Table 8. Electron affinity of some elements
Element	EA (kJ/mol)
Ta	32
W	79